First-principles data

HSE06 gives Sr3ZrGe2O9 [No. 164] a calculated energy gap of 4.39 eV.
r2SCAN predicts that Pd3AuSn [No. 15] has a calculated energy gap of 0.00 eV.
HISS predicts that Pd2Ni2SnGe [No. 12] has a calculated energy gap of 0.00 eV.
evGW0 gives CH2B3N3 [No. 25] a calculated energy gap of 6.84 eV.
HSE06 predicts that Al3BP4 [No. 160] (on the lattice of Al3BAs4) has a calculated energy gap of 1.60 eV.
r2SCAN predicts that ordered Sn0.5Si0.375Ge0.125 [No. 156] has a calculated energy gap of 0.34 eV.
HSE06 gives Sr2MgSe3 [No. 62] a calculated energy gap of 3.10 eV.
HSE06 gives Sr3Ti2RuO9 [No. 164] a calculated energy gap of 0.63 eV.
r2SCAN+U+rVV10 predicts that Zn2CoCl6 [C2/c] has a calculated energy gap of 3.65 eV.
Measurements on ZrSe2 (P-3m1) find a band gap of 1.2 eV. DD-r2SCANH with spin-orbit coupling predicts that ZrSe2 [No. 166] has a calculated energy gap of 0.94 eV.
PBEsol+DMFT gives Zr3Pd2Ni2Bi2Sb2 [No. 6] a calculated energy gap of 0.00 eV.
PBEsol predicts that Zr3Au2Cd [No. 123] (on the lattice of Zr3Au2In) has a calculated energy gap of 0.00 eV.
HSE06 gives SrMg2N2 [No. 164] a calculated energy gap of 2.87 eV.
TASK predicts that Cd2HgSSe2 [No. 36] has a calculated energy gap of 1.42 eV.
When LiO (P63/mmc) is measured, the optical gap is 3.0 eV (powder, 295 K, UV/Vis diffuse reflectance). PBEsol gives LiO [P-6m2] a calculated energy gap of 1.74 eV.
r2SCAN gives SrZnPuO5 [No. 15] a calculated energy gap of 0.88 eV.
HSE06 gives Mn2SnF6 [No. 12] a calculated energy gap of 4.11 eV.
HSE06 gives LiLaPdSn [F-43m] a calculated energy gap of 0.37 eV.
DD-RSH-CAM gives NaLiBe2Sb2 [No. 164] (+3.6% uniaxial strain along [11-20]) a calculated energy gap of 1.06 eV.
In the lab, ZrSiO4 (I41/amd) shows a band gap of 7.1 eV (estimate from synchrotron-excited luminescence spectra). QSGW with the vertex gives ZrSiO4 [I41/amd] (on the r2SCAN structure) a calculated energy gap of 8.11 eV.
HSE06 gives RbCe2SbS8 [No. 8] a calculated energy gap of 1.90 eV.
HSE06 predicts that K3LiSiO4 [No. 14] has a calculated energy gap of 5.53 eV.
PBEsol predicts that FeNi9Li2 [P4/mmm] (on the lattice of FeNi9Cu2) has a calculated energy gap of 0.00 eV.
HSE06 gives SrGa12O19 magnetoplumbite a calculated energy gap of 4.02 eV.
PBEsol+DMFT gives Na2CrOCl5 [No. 8] a calculated energy gap of 0.73 eV.
Experiment gives CdP2 (P43212) a band gap of 2.02 eV (single crystal, 293 K). r2SCAN gives beta-CdP2 a calculated energy gap of 1.66 eV.
r2SCAN gives La5MgIn6 [Immm] a calculated energy gap of 0.00 eV.
OFR2 gives NbCuRhAl [No. 99] a calculated energy gap of 0.00 eV.
optB86b-vdW predicts that BaAuZn3 [I4mm] has a calculated energy gap of 0.00 eV.
r2SCAN+U predicts that ScAlB2O6 [C2/c] (no spin) has a calculated energy gap of 4.95 eV.
HSE06 predicts that FeScF6 [No. 148] has a calculated energy gap of 5.61 eV.
HSE06 gives TaZnPd6 [P-6m2] a calculated energy gap of 0.00 eV.